DFT results

According to vdW-DF-C09, AgSr [R-3m] has a calculated electronic band gap of 0.00 eV.

At the HSE06 level, CuGe12Si16As3 [P1] shows a calculated electronic band gap of 0.50 eV.

According to PBEsol, BiK2LaS4 [P2/m] has a calculated electronic band gap of 2.06 eV.

At the HSE06 level, K2Sc2HfS6 [C2/m] shows a calculated electronic band gap of 2.63 eV.

At the PBEsol level, AsNb [R3m] shows a calculated electronic band gap of 0.00 eV. In the lab, AsNb (I41md) shows a band gap of 0 eV (a metal, no gap).

According to HSE06+D3, CrPdSe3 [P2/m] has a calculated electronic band gap of 0.00 eV.

At the HSE06+D3 level, Cu2InSe3 [Cc] shows a calculated electronic band gap of 0.00 eV.

According to PBEsol, BaO3 [Aea2] (at 5 GPa) has a calculated electronic band gap of 2.68 eV.

According to HSE06, F13H7Li6Mg5Rb4 [Pmmm] has a calculated electronic band gap of 6.52 eV.

According to HSEsol, Al4CuInO8 [R3m] has a calculated electronic band gap of 2.22 eV.

According to revTPSS, V12Ni [R-3m] has a calculated electronic band gap of 0.00 eV.

At the HSE06 level, Co3Mo3Nb [P-6m2] (-2.25% uniaxial strain along [11-20]) shows a calculated electronic band gap of 0.00 eV.

At the an optimally tuned hybrid with spin-orbit coupling level, K2Cu3S2Br [R-3m] shows a calculated electronic band gap of 3.15 eV.

At the HSE06+D3(BJ) level, S2Ta [R3m] (at 6 GPa) shows a calculated electronic band gap of 0.00 eV.

According to r²SCAN+rVV10, La8Sb3As3 [C2] has a calculated electronic band gap of 0.00 eV.

According to r²SCAN+rVV10, MgRh2Th [Fm-3m] has a calculated electronic band gap of 0.00 eV.

At the r2SCAN level, MgMnO3 [Cmcm] (on the lattice of MgVO3) shows a calculated electronic band gap of 1.03 eV.

At the HSE06 level, C8H20Cl4O6Tc [Fdd2] shows a calculated electronic band gap of 3.28 eV.

According to r²SCAN+U, Ba2CaCuNi2F14 [Cc] has a calculated electronic band gap of 0.38 eV.

According to r²SCANh, O4SiSn2 [Cc] has a calculated electronic band gap of 2.54 eV.

According to HSEsol, Nb2PtV [P42/mmc] (spins alternating (001) planes) has a calculated electronic band gap of 0.00 eV.

At the HSE06 level, AlSe [I4/mmm] shows a calculated electronic band gap of 0.78 eV.

At the mBEEF level, MoPd3 [Pm-3m] shows a calculated electronic band gap of 0.00 eV.

At the HSE06 level, Pb3SnSTe3 [R3m] (+2% uniaxial strain along [0001]) shows a calculated electronic band gap of 0.75 eV.

According to PBEsol, HgS2Zn [Pna21] (-1% biaxial strain in the (001) plane) has a calculated electronic band gap of 0.63 eV.

According to r2SCAN, Cu4NiSc [F-43m] has a calculated electronic band gap of 0.00 eV.

At the PBE0 level, NiAs-type MgSe shows a calculated electronic band gap of 4.08 eV. Experiment gives MgSe (zincblende, F-43m) a band gap of 4.0 eV.

At the r2SCAN level, Ag2SiO3 [P212121] shows a calculated electronic band gap of 1.03 eV.

At the HSE06 level, CrMo2O6 [P42/mnm] shows a calculated electronic band gap of 1.16 eV.

At the HSE06 level, AsGa4In3N6 [Cm] shows a calculated electronic band gap of 0.00 eV.

At the r2SCAN level, BaVNiP2 [I-4m2] shows a calculated electronic band gap of 0.00 eV.

According to HSE06, SiSSe [I212121] has a calculated electronic band gap of 3.56 eV.